Calculated properties

crystal & symmetry & system & functional & remark & average volume per atom [Å3/atom] & observed \\
\hline
TiWRuC & P-6m2, No. 187 & - & DFT (r2SCAN) & - & 12.6 & - \\
GaAlPSb & Pmm2 & -2.4% uniaxial strain along [010] & TPSS & - & 24.5 & - \\
vacancy-ordered double perovskite Cs2HfBr6 & - & - & r2SCAN+rVV10 & - & 34.6 & - \\
zinc-blende ZnSe & F-43m, No. 216 & uniaxially strained by +2% along [001] & DFT (PBEsol) & - & 22.5 & unstrained ZnSe (F-43m): volume = 22.55 Å³/atom (diffraction) \\
Cs2PdBi2 & Cmcm, No. 63 & - & r2SCAN+rVV10 & - & 39.9 & - \\
CsRbO & R3m, No. 160 & - & r2SCAN+rVV10 & - & 29.4 & - \\
LiMg2BC2 & P42/mnm, No. 136 & - & DFT (PBE) & - & 11.8 & - \\
TaNbMo2S8 & Imm2, No. 44 & +2% (010) biaxial strain & GFN1-xTB (tight binding) & - & 17.8 & - \\
LiNi2Sn & Fm-3m & - & r2SCAN+rVV10 & - & 13.0 & volume = 13.25 Å³/atom (diffraction) \\
BaSiF6 & R-3m, No. 166 & - & PBE0 & - & 13.3 & volume = 13.08 Å³/atom (diffraction) \\
Li3NiCo2O6 & C2/m & - & r2SCAN+U & - & 8.1 & - \\
zinc-blende InP & F-43m, No. 216 & uniaxially strained by +2% along [111] & GFN1-xTB (tight binding) & - & 26.9 & unstrained InP (F-43m): volume = 25.27 Å³/atom (diffraction) \\
Rb2TlAgBr6 & P21/c, No. 14 & - & r2SCAN+rVV10 & - & 32.2 & - \\
LaCoC2 & Amm2, No. 38 & - & r2SCAN+rVV10 & - & 13.5 & - \\
VZr2N3 & I4/mmm, No. 139 & - & DFT (PBEsol) & not the ground state & 11.0 & - \\
ZnCoSi2O6 & R3, No. 146 & - & r2SCAN+U & - & 15.8 & - \\